First-principles data

With r2SCAN+rVV10, we obtain for MgGeBi2 (P3m1) a total magnetic moment per atom of 0.00 μ_B/atom.
With r2SCAN meta-GGA, we obtain for Hf4EuLa3O14 (R-3m) an E_form of -3.77 eV/atom.
Calculations on Pnma MoO3(100) on P4/nmm AgLaOS(103) with r2SCAN+rVV10 yield a work per unit area to separate the interface into two free surfaces of 0.56 J m⁻², a minimum distance across the interface d_min of 2.25 angstrom and an interface dipole (ID) of 1.80 eV.
Calculations on CaCu5-type Fe5Y with r2SCAN meta-GGA yield a bulk resistivity times mean free path along the axis where the product is largest of 13.9 ×10⁻¹⁶ Ω m² and a spin polarization of the current of 54 %.
With r2SCAN+rVV10, we obtain for Bi4La5Sb (I4/m) an atomic volume of 36.0 Å3/atom.
With HSE06+D3, we obtain for Ge5Te6 (Pm) an E_form of -0.03 eV/atom.
With r2SCANh, we obtain for NiCaSi2O6 (C2/c) an atomic volume of 10.8 Å3/atom. Measurements on NiCaSi2O6 (C2/c) find a volume of 10.88 Å³/atom (diffraction).
Calculations on N on Se's site in příbramite (CuSbSe2) (Pnma) (site 4c at 0.12 0.25 0.32, in the growth that favours it most) with r2SCAN+rVV10 with HSE06 band edges yield a defect formation energy of the 0 charge state for E_F at the valence band edge of 2.69 eV and a defect formation energy of the -1 charge state for E_F at the valence band edge of 2.71 eV.
Calculations on melt-quenched amorphous (Al2O3)0.325(SiO2)0.371(HfO2)0.305 with r2SCAN+rVV10 (remark: a learned potential made the glass) yield an isochoric specific heat capacity from harmonic phonons at 100 K of 0.172 J/g·K, an isochoric specific heat capacity from harmonic phonons at 150 K of 0.277 J/g·K, an isochoric specific heat capacity from harmonic phonons at 200 K of 0.367 J/g·K, an isochoric specific heat capacity from harmonic phonons at 250 K of 0.440 J/g·K, an isochoric specific heat capacity from harmonic phonons at 300 K of 0.498 J/g·K and an isochoric specific heat capacity from harmonic phonons at 400 K of 0.580 J/g·K.
Calculations on SrBaSi4O4N4 (P1) with r2SCAN meta-GGA (remark: signs depend on the cell's orientation) yield a d31 of 1.2 pC/N, a d32 of -1.1 pC/N, a d33 of -2.5 pC/N, a d34 of -2.5 pC/N, a d35 of 9.5 pC/N and a d36 of -1.9 pC/N.
Calculations on a sheet of TaSn3SSe7 (Pm) (2 layers) with r2SCAN+D3(BJ) yield a cleaving energy of 0.32 J m⁻².
With r2SCAN meta-GGA, we obtain for MgIn2O4 (magnesium indate) (R3m) an atomic volume of 12.7 Å3/atom.
Calculations on Sn2ZnMgAs4 (I-4) (at 300 K) with r2SCAN+rVV10 yield a lattice component of thermal conductivity (κ_l) of 12 W/(m·K), a lattice contribution to thermal conductivity in the isotopically pure limit of 13 W/(m·K), a κ_L at 100 nm grain size of 4.9 W/(m·K), a lattice thermal diffusivity of 8.3 mm²/s, a C_V/V of 1.49 MJ/(m³ K) and a mode-heat-capacity-weighted average anharmonic linewidth as a percentage of frequency of 0.81.
Calculations on CeLiCsS3 (P21/m) with r2SCAN+rVV10 yield an energy offset between the first and second valence bands of 0.20 eV.
Calculations on Zn4Cd4S5Se3 (P3m1) with r2SCAN meta-GGA yield an E_form of -0.83 eV/atom.
With optPBE-vdW, we obtain for TaHf2Cu6As6 (P-31m) (-1.5% biaxial strain in the (11-20) plane) a mean density of states in a window of roughly ±0.4 eV centred on E_F of 0.390 states/eV per atom, a strain-induced change in total energy of 3.584 meV per atom and a mean in-plane stress (negative in compression) of -2.205 GPa.
Calculations on K2RuCl6 (dipotassium hexachlororuthenate) (C2/m) with r2SCAN+rVV10 yield a rate of change of the band gap with pressure of -32.3 meV/GPa, a calculated hydrostatic deformation potential of the gap (dE_g/dlnV) of 0.68 eV, a calculated derivative of the smallest direct gap with respect to ln V of 0.65 eV, a relative change in magnetic moment per unit volumetric strain, (dM/M)/(dV/V) of 0.14 and a B of 21.0 GPa.
Calculations on Cu2CsBrCl2 (P21/m) with r2SCAN+rVV10 yield a rate of change of the band gap with pressure of 86.4 meV/GPa, a calculated hydrostatic deformation potential of the gap (dE_g/dlnV) of -1.77 eV, a calculated derivative of the smallest direct gap with respect to ln V of -1.77 eV and a B of 20.5 GPa.
Calculations on PdCaAs (Pnma) with r2SCAN meta-GGA yield a DOS at E_F of 0.47 per eV per atom.
Calculations on F-43m GaP(100) on F-43m AlP(100), fit 2 with r2SCAN+rVV10 yield a valence band offset E_v(GaP) − E_v(AlP) of 0.60 eV. Experiment gives the interface of AlP with GaP (zincblende) a valence band offset of 0.55 eV (GaP's edge is the higher).
With r2SCAN+U shifted to the HSE06 gap, we obtain for Sr2Mn2O5 (Ima2) a refractive index at 589 nm for light polarized along a of 2.36, a refractive index along the b axis at 589 nm of 2.34 and a refractive index along the c axis at 589 nm of 2.67.
Calculations on ZnP (Pbca) with r2SCAN + SOC (remark: The undoped crystal's own electrons and holes change the coefficient by 10 μV/K or more up to 10¹⁸ per cm³ at 900 K, and the second set's often at heavier doping and lower temperature too. Those values hang on the gap, and on giving electrons and holes the same relaxation time. r2SCAN usually makes a gap too narrow. HSE06 gives these bands a gap of 1.41 eV) yield a thermoelectric power of the undoped crystal at 600 K of -147 μV K⁻¹ and a thermoelectric power of the undoped crystal at 900 K of -102 μV K⁻¹.
With r2SCAN+rVV10, we obtain for GaBa5Br5 (C2/m) an E_form of -1.80 eV/atom.
Calculations on CoSi2 (111) (Fm-3m) deposited on SnS (100) (Pnma) with r2SCAN+rVV10 (remark: this method failed a lab check: work of separation) yield a work per unit area to separate the interface into two free surfaces of 0.588 J m⁻².
Calculations on C12H14N10O (P-1) with HSE06 hybrid DFT yield a calculated E_gap of 4.15 eV.
With r2SCAN+rVV10, we obtain for FrPbBiCl6 (P312) a V_zz at the Fr nucleus of -2.47 ×10²¹ V/m², an asymmetry parameter of the electric field gradient at Fr of 0.00, a V_zz at the Pb nucleus of 3.06 ×10²¹ V/m², an asymmetry parameter of the electric field gradient at Pb of 0.00, a V_zz at the Bi nucleus of -0.31 ×10²¹ V/m² and an asymmetry parameter of the electric field gradient at Bi of 0.00.
Calculations on C17H16O4 (P1) with r2SCAN+rVV10 yield a hull distance of 229 meV per atom, a cohesive energy of the solid of 5.05 eV/atom and a density of 1.47 g cm⁻³.
With vdW-DF-cx, we obtain for Sn3AuPd12 (P4/mmm) a mean density of states in a window of roughly ±0.4 eV centred on E_F of 0.726 states/eV per atom.
With MS1, we obtain for InRhTiMg (F-43m) an E_form of -0.46 eV/atom.
With optB86b-vdW, we obtain for NbTaPtTe6 (Cm) (+3% biaxial strain in the (001) plane) a mean density of states in a window of roughly ±0.2 eV centred on E_F of 0.299 states/eV per atom.
Calculations on HfCu2SeS2 (C2/m) with r2SCAN shifted to the HSE06 gap yield a calculated absorption onset energy minus bandgap of 0.35 eV, an energy at which direct absorption first reaches 10 per micrometre of 2.48 eV, a direct-transition absorption coefficient α(589 nm) of 6.1 per μm and a theoretical maximum power conversion efficiency of a 0.5 μm thick solar cell from direct absorption of 20.1 %.
Calculations on TaSnO3 (C2) with r2SCAN meta-GGA yield a shear modulus of 37.2 GPa, an elastic modulus of 95.1 GPa, a Poisson coefficient of 0.28, a density of 6.91 g cm⁻³, a B of 71.0 GPa and a Ranganathan–Ostoja-Starzewski anisotropy index of 2.4.